Within r2SCAN+rVV10, Sn₂Pb₂S₃Te (space group #38) is found to have a frequency of the lowest Γ-point optical mode (negative values denote imaginary frequencies) of -42.38 cm⁻¹.
TiHf₂Se₃S₃ (space group #1) (under 3 GPa) was studied in r2SCAN+D3(BJ), where its distance from Se to its farthest first-shell neighbor equals 2.646 Å and its volumetric change equals -6.959 %.
Within r2SCAN, LaYO3 (space group Ibca) is found to have a vib. free energy (50 K) of 52 meV atom⁻¹, a vib. free energy (100 K) of 51 meV atom⁻¹, a vib. free energy (200 K) of 40 meV atom⁻¹, a vib. free energy (298 K) of 20 meV atom⁻¹, a vib. free energy (600 K) of -79 meV atom⁻¹ and a vib. free energy (1000 K) of -267 meV atom⁻¹.
C₅H₄CuO₄ (space group #92) was studied in r2SCAN+rVV10, where its electron DOS mass mde equals 11 m0, its conduction band effective density of states Nc at 300 K equals 9.2e+20 per cm³, its energy distance to the next-lowest conduction band with the same spin orientation equals 0.03 eV, its hole eff. mass equals 14 m0, its valence band DOS mass equals 9.7 m0 and its effective valence band density of states (300 K) equals 7.6e+20 per cm³.
ZrCaO₃ (space group #148) was studied in r2SCAN, where its Fröhlich coupling constant α for electrons equals 5.08, its binding energy of the electron polaron equals 422 meV and its mean energy of the longitudinal polar phonons equals 78 meV.
BiSn₂In (space group #59) was studied in r2SCAN+rVV10, where its N(EF) equals 0.45 per eV per atom.
Ac3Ta2N5S2 (space group I4/mmm) was studied in r2SCAN with spin–orbit coupling, where its energy separation of the spin-split valence bands equals 0.00 meV, its valence-band spin-splitting coefficient α equals 0.00 eV Å, its spin splitting ΔCB equals 0.00 meV and its SOC-induced spin-splitting parameter α (conduction band) equals 0.00 eV Å.
GaIn₄As₅ (space group #4) was studied in HSE06, where its calculated lowest direct bandgap equals 0.54 eV, its calculated band gap including spin-orbit coupling equals 0.42 eV, its calculated density equals 5.51 g/cc and its E_compound − E_competing phases equals 13 meV atom⁻¹. As measured, In0.8Ga0.2As (alloy, zinc blende, F-43m) has a band gap of 0.52 eV (film, 300 K, photoluminescence) and a band gap of 0.51 eV (film, 300 K, photoluminescence).
Within PBEsol+DMFT at 600 K, MnSr₂O₄ (space group #139) is found to have a spectral weight on magnetic ions normalised to the total at the poorer edge of the DMFT energy gap, assigned 0 if there is no gap or a broad band sets it of 59 % and a DMFT average long-lived local moment per Mn atom of 2.94 μB.
ZnGdCsSe₃ (space group #63) was studied in r2SCAN+rVV10, where its modulus of rigidity equals 18.2 GPa, its Young's modulus of elasticity equals 45.1 GPa, its Poisson's ratio σ equals 0.23, its calculated density equals 5.46 g/cc, its bulk modulus equals 26.9 GPa and its universal anisotropy factor AU equals 1.3. Experimentally, ZnGdCsSe3 (Cmcm) has a density of 5.439 g/cm³ (orthorhombic, 153 K, X-ray density).
vacancy-ordered double perovskite Rb2SeBr6 (space group Fm-3m) (-2.4% uniaxial strain along [111]) was studied in HSE06 (remark: doubtful), where its average electron effective mass equals 0.41 m0.
Nb₃SCl₇ (space group #156) was studied in r2SCAN+rVV10, where its average electron effective mass equals 3.50 m0.
Within r2SCAN+rVV10 shifted to the HSE06 gap, NbTeSeI₂ (space group #12) is found to have a refractive index at 589 nm at 54° to the c axis of 2.94, a real part of the refractive index for E ∥ b at 589 nm of 3.15 and a refractive index at 589 nm in a direction 31° from the a axis of 3.55.
Within optB88-vdW, Ga₂Na₂O₂SSe (space group #6) is found to have an average electron effective mass of 0.26 m0.
Within r2SCAN, BaSr2In (space group Immm) is found to have a Bader volume averaged over Ba sites of 39.9 Å³, a Bader volume averaged over Sr sites of 40.1 Å³ and a Bader volume averaged over In sites of 67.3 Å³.
Within r2SCAN, against HSE06's band edges, interstitial Li in Sr2GeO4 (space group Pna21) is found to have a donor CTL below the CB minimum of 0.98 eV and a trap depth of the deepest defect level, relative to the nearest band edge of 0.98 eV.
A neutral Pd vacancy in Y2Pd2Ga (space group P4/mbm) (30-atom cell, from the pure elements) was studied in optPBE-vdW (remark: doubtful: it includes the strain energy of another functional's geometry), where its E_form equals 1.44 eV.
Within r2SCAN, Zn₂Mg₂Sc₃ (space group #12) is found to have a stiffness matrix element C46 of 0.9 GPa.
BiSrO₂I (space group #63) (temp. 300 K) was studied in r2SCAN, where its phonon frequency at which cumulative κ_lat reaches 50% of the total equals 47 cm⁻¹ and its phonon frequency at which cumulative κ_lat reaches 90% of the total equals 330 cm⁻¹.
Within r2SCAN+rVV10 shifted to the HSE06 gap, NpLi₂Te₃ (space group #12) is found to have a refractive index n (λ → ∞) of 2.98, a high-frequency dielectric constant ε∞ of 8.90, a refractive index at 589 nm of 2.95, a Δn(λ → ∞) of 0.132, a birefringence at a wavelength of 589 nm of 0.366 and a photon energy hν at the 1 per micron onset of direct absorption of 1.54 eV.
Within r2SCAN, GaZr₂P₃O₁₂ (space group #167) is found to have an average electron effective mass of 4.50 m0.
The (001) surface of Tl5Hg2Te5 (space group C2/m) was studied in r2SCAN+rVV10, where its specific surface energy equals 0.30 J m⁻².
orthorhombic Ag₂SO₄ (space group #70) was studied in r2SCAN, where its modulus of rigidity equals 11.1 GPa, its Young's modulus of elasticity equals 31.6 GPa, its Poisson's ratio σ equals 0.42, its calculated density equals 5.41 g/cc, its bulk modulus equals 64.1 GPa and its universal anisotropy factor AU equals 1.0. Measurements on Ag2SO4 (Fddd) find a density of 5450 kg/m³ (302 K).
WV₂O₈ (space group #35) (biaxially strained by +1% in the (001) plane, cell otherwise fixed) was studied in r2SCAN, where its harmonic average of the effective mass of holes over crystal directions equals 1.915 m0, its strain energy per atom equals 3.422 meV atom⁻¹ and its average in-plane stress (tensile positive) equals 4.674 GPa.
SbAsSe₃ (space group #62) was studied in r2SCAN+rVV10, where its electron effective mass me* along the b direction equals 0.096 m0, its electron m* (∥ a) equals 0.20 m0 and its effective mass of electrons along the crystallographic c axis equals 0.85 m0.
Within r2SCAN, AuIrTi₂ (space group #123) is found to have a 3d-projected electron count per Ti site in the occupied bands of 2.9, a centroid of the occupied Ti 3d PDOS (EF = 0) of -2.13 eV, a 5d-projected electron count per Ir site in the occupied bands of 7.9, a centroid of the occupied Ir 5d PDOS (EF = 0) of -3.56 eV, a 5d-projected electron count per Au site in the occupied bands of 9.6 and a centroid of the occupied Au 5d PDOS (EF = 0) of -5.34 eV.
Cu2HgO4 (space group I41/a) was studied in r2SCAN with spin–orbit coupling (remark: The undoped crystal's own electrons and holes change the coefficient by 10 μV/K or more up to 10²⁰ per cm³ at 600 K and up to 10²¹ at 900 K, and the second set's often at heavier doping and lower temperature too. Those values, of which some even have their sign reversed, hang on the gap, and on giving electrons and holes the same relaxation time. r2SCAN usually makes a gap too narrow. HSE06 gives these bands a gap of 1.58 eV), where its Sa (undoped, 300 K) equals -560 μV/K, its Sa (undoped, 600 K) equals -358 μV/K, its Sa (undoped, 900 K) equals -270 μV/K, its Seebeck tensor component Scc at 300 K without doping equals -30 μV/K, its Seebeck tensor component Scc at 600 K without doping equals -60 μV/K and its Seebeck tensor component Scc at 900 K without doping equals -82 μV/K.
Within r2SCAN, Pt₂HfScCa (space group #119) is found to have an imaginary part of the interband dielectric function at 3 eV of 5.8 and an imaginary part of the interband dielectric function at 5 eV of 9.1.
Cr on W's site in 2H-WS2 (space group P63/mmc) was studied in HSE06, where its (-/0) acceptor level above the valence band equals 0.77 eV and its (-/0) acceptor level below the conduction band equals 0.82 eV.
Ni₄Pd₃Co₂ (space group #12) was studied in PBEsol+DMFT, where its largest local d moment surviving at long times in the paramagnet equals 1.642 μB and its largest equal-time local magnetic moment of any d shell equals 1.894 μB.
Within r2SCAN+rVV10, monoclinic metaboric acid (HBO₂) is found to have a K/μ of 1.26, a P-wave velocity VP of 5.55 km s⁻¹, a shear-wave speed cs of 3.45 km s⁻¹, a mean sound speed of 3.80 km s⁻¹, a Debye characteristic temperature of 557 K and a lower limit of lattice thermal conductivity of 1.7 W/m-K.
Within r2SCAN, MoV₇Bi₈O₃₂ (space group #5) is found to have a calculated density of 6.84 g/cc, an E_compound − E_competing phases of 21 meV atom⁻¹ and an atomisation energy per atom of 5.13 eV/atom.